Simulation summary

Calculations on Au2 Bi1 Sn1 (space group P-6m2) (ordered P-6m2 structure with 50% unlike-atom pairs) with BEEF-vdW yield a DOS within ~0.4 eV of EF of 0.444 states/eV per atom and a configurational energy (P3m1 ordering taken as zero) of 0.956 meV/atom.

With r²SCAN with hybrid band edges, we obtain for a film of amorphous Ca₀.₆Ti₀.₄O₁.₄ on GaN (remark: a learned potential made the glass) a hole injection barrier of 1.229 eV.

Calculations on Ag4 Ca1 Mg1 (space group P6/mmm) with r2SCAN yield a reflectivity (450 nm) of 85 %, a reflectivity (550 nm) of 87 %, a reflectivity (633 nm) of 88 % and a reflectivity (650 nm) of 87 %.

With r2SCAN, we obtain for TiO₂ (titanium(IV) oxide) (space group P2₁/c) (remark: without LO-TO splitting) a maximum zone-center phonon frequency (no LO-TO splitting) of 1017 cm-1. Measurements on TiO2 (rutile, P42/mnm) find a highest zone-centre phonon of 826 cm⁻¹ (Raman).

With LDA, we obtain for Ga1 Sb1 Si1 (space group P-3m1) a formation energy from the elements of 0.03 eV/atom.

Calculations on Ge1 O8 V4 (space group F-43m) with r2SCAN (remark: the magnetic order is undecided) yield a magnetization M of 0.00 μB per atom.

With r2SCAN, we obtain for W3MoFe8 (space group P3m1) a second-order elastic constant C11 of 385 GPa, a second-order elastic constant C12 of 141 GPa, a second-order elastic constant C13 of 133 GPa, a second-order elastic constant C33 of 394 GPa, a second-order elastic constant C44 of 106 GPa and a second-order elastic constant C14 of -0.9 GPa.

Calculations on La2Pd17 (space group R-3m) with r2SCAN yield a formation energy from the elements of -0.36 eV/atom.

With r2SCAN, we obtain for TlIn(SeO4)2 (space group C2/m) an electron density-of-states effective mass of 0.53 m0, an effective conduction band density of states (300 K) of 9.6e+18 per cm³, an energy separation between the two lowest conduction bands of 1.66 eV, an effective mass of a hole (m*h) of 4.0 m0, a valence-band density-of-states effective mass of 7.1 m0 and an effective density of states in the valence band at 300 K of 4.8e+20 per cm³.

With r2SCAN, we obtain for Al6 Ca4 Cr1 O16 (space group I-4) a second-order elastic constant C11 of 108 GPa, a second-order elastic constant C12 of 57.2 GPa, a second-order elastic constant C13 of 65.6 GPa, a second-order elastic constant C33 of 117 GPa, a second-order elastic constant C44 of 38.9 GPa and a second-order elastic constant C66 of 42.6 GPa.

With HSE06, we obtain for Ga5 N6 Sc1 (space group P3m1) an average electron effective mass of 0.22 m0.

With r2SCAN, we obtain for Ge2 Ru2 Yb1 (space group I4/mmm) an ε2^inter(0.5 eV) of 57, an ε2^inter(0.75 eV) of 33, an ε2^inter(1 eV) of 22, an ε2^inter(1.25 eV) of 16, an ε2^inter(1.5 eV) of 14 and an ε2^inter(2 eV) of 15.

With r²SCAN+SOC, we obtain for electrons in Ti(IO3)4 (space group P-1) a thermopower at 300 K for a doping level of 1e+18 cm⁻³ of -493 μV K⁻¹, a thermopower at 300 K for a doping level of 1e+19 cm⁻³ of -299 μV K⁻¹, a thermopower at 300 K for a doping level of 1e+20 cm⁻³ of -133 μV K⁻¹ and a thermopower at 300 K for a doping level of 1e+21 cm⁻³ of -65 μV K⁻¹.

Calculations on In1 S3 Sc1 (space group P2₁/m) with r²SCAN and r²SCAN+rVV10 yield a highest polar longitudinal optical phonon frequency of 416 cm-1.

Calculations on Lu2TiO5 (space group C2/c) with r2SCAN yield an average electron effective mass of 4.40 m0.

With r²SCAN+U, we obtain for Ca3 Mn2 O12 W2 (space group P1) (remark: Some of its fitted couplings may be false, so none of these values can be relied on) a Néel temperature TN of 22 K, a mean-field transition temperature TMF of 35 K and a θCW of -37 K.

Calculations on ordered In₀.₂Ga₀.₂Al₀.₆Sb (space group Cm) with GAM yield an atomic volume of 32.4 Å³/atom.

With r2SCAN, we obtain for H5 K2 Rb1 Zn1 (space group I4/mcm) a distance to the convex hull of 0.0 meV/atom, an atomisation energy per atom of 2.05 eV/atom and a density of 2.41 g/cm³.

With r2SCAN, we obtain for Gd5AgS8 (space group I-4) a magnetization M of 0.50 μB per atom.

Calculations on Al3 In4 Sb7 (space group R3m) (ordered R3m structure with 29% unlike-atom pairs) with r2SCAN yield an average electron effective mass of 0.05 m0.

Calculations on In4 Ir1 Pd2 (space group I4/mmm) with r2SCAN yield a formation energy from the elements of -0.37 eV/atom.

Calculations on Pt7 Rh5 (space group C2/m) with r2SCAN yield a K0 of 242 GPa.

Calculations on YCuS2 (space group Pnma) with phonons at Γ and the response to a field (r²SCAN) yield a relative permittivity εr (static, AMSET input) of 14.4 and an effective POP energy of 36 meV.

Calculations on Mg1 Pd4 Sn3 Sr2 (space group P-4m2) with r2SCAN yield a Poisson ratio of 0.41, a density of 7.09 g/cm³ and a bulk modulus of 77.1 GPa.

With r2SCAN, we obtain for LaRuGa3 (space group Pm-3m) an ε2^inter(3 eV) of 14 and an ε2^inter(5 eV) of 12.

With r2SCAN, we obtain for C2 Re3 W1 (space group P-6m2) (rich: C) a surface energy of the most stable facet and termination in the C-rich limit of 3.28 J/m^2 and an electron work function for the energetically most favorable surface orientation and termination in the carbon-rich limit of 4.68 eV.

Calculations on BiO₂ (dibismuth tetroxide) (space group I4₁/amd) with r2SCAN yield a mean Bi Bader volume of 17.0 Å³ and a mean O Bader volume of 17.8 Å³.

Calculations on CuInSe₂(101) on a rhombohedral Al₂O₃(01-12) substrate with r²SCAN+rVV10 yield an ideal work of separation (W_sep) of 0.461 J/m^2, a minimum interfacial distance of 2.17 angstrom and a potential step due to the interface dipole of 0.361 eV.

Calculations on two-layer BiBr₃ with r²SCAN+rVV10 yield a work of adhesion (Wad) of 0.165 J/m^2, a shear stiffness Ks of 8.83 GPa/nm and a van der Waals gap (nucleus to nucleus) of 3.08 angstrom.

With HSE06, we obtain for the (110) surface of AgAlO2 (space group Pna21) (ending in AlO over O, from the bulk band edges) a surface electron affinity (EA) of 5.12 eV.

With r2SCAN, we obtain for Ag9 Sn2 Sr1 (space group R-3m) an ε′(633 nm) of -18 and an ε2 at 633 nm of 14.

With r2SCAN, we obtain for Ga3 Hf3 Rh2 (space group P-62m) a Hf-5d N(EF) per eV per Hf atom of 0.56, a Rh-4d N(EF) per eV per Rh atom of 0.34, a Ga-4s N(EF) per eV per Ga atom of 0.033 and a Ga-4p N(EF) per eV per Ga atom of 0.30.